According to r2SCAN+rVV10 with HSE06 band edges, α-Pt<sub>2</sub>Si(101) on top of tetragonal TeO<sub>2</sub>(100) (remark: this method failed a lab check: a barrier's change between two metals on one substrate) has an n-type SBH of 1.87 eV and a p-type SBH of 2.25 eV.

At the r²SCAN level, Mn<sub>5</sub>Ti<sub>4</sub>W (space group P4/mmm) shows a shear modulus of 86.3 GPa, a Young modulus of 218 GPa, a Poisson's ratio (μ) of 0.26, a mass density of 8.06 g cm⁻³, a B of 154 GPa and a universal anisotropy factor A<sub>U</sub> of 0.36.

According to HSE06+D3, 3R-copper indium oxide has a calculated band gap E<sub>g</sub> of 1.81 eV.

According to r²SCAN, Hf<sub>2</sub>Ir<sub>3</sub>V (space group R-3m) has a shortest V–Ir distance of 2.51 Å and a shortest Hf–Ir distance of 2.88 Å.

According to r²SCAN, PdS<sub>3</sub>Se<sub>2</sub>Y<sub>6</sub> (space group C2/m) has an interband contribution to ε<sub>2</sub> at 3 eV of 3.7 and an interband contribution to ε<sub>2</sub> at 5 eV of 5.5.

At the r²SCAN level, BaMgSe<sub>6</sub>Sn<sub>2</sub> (space group C2/m) shows a ΔE<sub>f</sub> of -0.94 eV per atom.

At the HSE level, BiDy<sub>2</sub>O<sub>2</sub> (space group I4/mmm) (at a pressure of 2.5 GPa) shows a maximum local spin moment of 4.921 μB.

At the r²SCAN level, Sr3GdRhO6 (space group R-3c) (at 600 K) shows a κ<sub>L</sub> ∥ a (within one 100 nm grain) of 1.8 W/(m·K), a lattice thermal conductivity along the b axis within a single 100 nm grain of 1.8 W/(m·K) and a lattice thermal conductivity κ<sub>L</sub> of an individual 100 nm crystallite along the c axis of 3.0 W/(m·K).

At the r2SCAN-L level, AuMgPtSc (space group F-43m) shows a mean atomic volume of 17.7 Å^3/atom.

According to EAM (force field), omega-titanium has an elastic constant C<sub>44</sub> of 15.06 GPa, a Voigt-Reuss-Hill Poisson ratio ν<sub>VRH</sub> of 0.363, a longitudinal sound speed in the polycrystalline material of 5.843 km s⁻¹, a polycrystalline shear wave velocity of 2.712 km s⁻¹ and a Debye temperature from elastic constants of 346.3 K. Measurements on Ti (P6/mmm) find a C44 of 70.5 GPa (300 K, measured polycrystal stiffness). Measurements on Ti (P63/mmc) find a Poisson's ratio of 0.32 (commercially pure), a longitudinal speed of sound of 6130 m/s (293 K), a transverse speed of sound of 3.125 km/s (polycrystal, 295 K) and a Debye temperature of 425 K (calorimetric, low-temperature specific heat).

At the r2SCAN+rVV10 shifted to the HSE06 gap level, BaGeSe<sub>4</sub>Sr (space group P2<sub>1</sub>/m) shows a calculated offset of the absorption onset above the band gap of 0.07 eV, an absorption threshold for vertical transitions at α = 10 μm⁻¹ of 3.43 eV, a direct-transition absorption coefficient α(589 nm) of 0.00 per μm and a photovoltaic efficiency limit of a 0.5 μm film from direct optical transitions of 11.1 %.

According to r2SCAN+rVV10, Cl<sub>6</sub>CsHoSn (space group P312) has a shortest Ho–Cl distance of 2.63 Å, a shortest Sn–Cl distance of 2.83 Å and a shortest Cs–Cl distance of 3.43 Å.

According to HSE06+SOC, antiperovskite Sr3PbO (space group Pm-3m) has a 300 K intrinsic carrier concentration of 1.4e+18 per cm³, a 600 K intrinsic carrier concentration of 8.4e+18 per cm³ and a 900 K intrinsic carrier concentration of 2.1e+19 per cm³.

At the r2SCAN+rVV10 level, a neutral bismuth monovacancy in telluronevskite (Bi<sub>3</sub>Se<sub>2</sub>Te) (Wyckoff position 2d (1/3, 2/3, 0.29), Bi-rich conditions) shows a ΔE<sub>f</sub> of 1.05 eV.

According to r²SCAN, TbGa3 (space group Pm-3m) has an interband contribution to ε<sub>2</sub> at 0.5 eV of 55, an interband contribution to ε<sub>2</sub> at 0.75 eV of 22, an interband contribution to ε<sub>2</sub> at 1 eV of 16, an interband contribution to ε<sub>2</sub> at 1.25 eV of 28, an interband contribution to ε<sub>2</sub> at 1.5 eV of 43 and an interband contribution to ε<sub>2</sub> at 2 eV of 34.

At the LDA level, lutetium nickel borocarbide (space group I4/mmm) (+1.5% axial strain in the [001] direction) shows a mean density of states in a window of roughly ±0.2 eV centred on E<sub>F</sub> of 0.497 states/eV per atom, a strain energy E<sub>s</sub> of 1.670 meV/atom and an applied uniaxial stress (σ > 0 for tension) of 4.123 GPa.

According to r2SCAN+rVV10, monoclinic SrGeO<sub>3</sub>(10-1)/cubic C(111) has a closest atomic contact across the interface of 1.41 Å.

At the r²SCAN level, Rb2NaRh3F12 (space group R-3m) shows a V<sub>zz</sub> at the Rb nucleus of -0.23 ×10²¹ V/m², an electric field gradient asymmetry η at the rubidium nucleus of 0.00, a magnitude of C<sub>Q</sub>(Rb) of 0.753 MHz, a highest nuclear quadrupole resonance frequency of rubidium of 0.376 MHz, a V<sub>zz</sub> at the Na nucleus of 0.73 ×10²¹ V/m² and an electric field gradient asymmetry η at the sodium nucleus of 0.00.

At the r2SCAN with HSE06 band edges level, the zirconium self-interstitial in NaO<sub>4</sub>RhZr (space group Imma) (Δμ at the growth limit of lowest defect ΔH<sub>f</sub>) (remark: further charges may be stable) shows a formation energy (charge +4, Fermi level at VBM) of -0.96 eV, a formation energy (charge +3, Fermi level at VBM) of 0.49 eV and a formation energy (charge +2, Fermi level at VBM) of 2.11 eV.

According to r²SCAN, La2Y3Ni2 (space group C2/m) has a magnetization M of 0.14 μB/atom.

According to r2SCAN+rVV10, Cl<sub>2</sub>FSrTl (space group P2<sub>1</sub>/m) (at the lattice parameters of TlCdFCl<sub>2</sub>) has a min. optical phonon freq. at Γ (imag. as negative) of 31.07 cm^-1.

At the PET-MAD-S 1.6 (machine-learned potential) level, F<sub>5</sub>GaKRb (space group Pmmm) shows a min. optical phonon freq. at Γ (imag. as negative) of 72.93 cm^-1.

At the r²SCAN level, the 121Sb Mössbauer spectrum of Hf2AuSb3 (space group P-4m2) shows an average isomer shift relative to InSb of 0.64 mm/s.

At the r2SCAN+rVV10 shifted to the HSE06 gap level, Br<sub>6</sub>ClSTa<sub>3</sub> (space group P3m1) shows a RI (long-wavelength limit) of 2.58, a high-frequency dielectric constant ε<sub>∞</sub> of 6.64, an index of refraction n for 589 nm light of 2.46, a static electronic birefringence of 0.338, a birefringence at a wavelength of 589 nm of 0.422 and an absorption threshold for vertical transitions at α = 1 μm⁻¹ of 1.59 eV.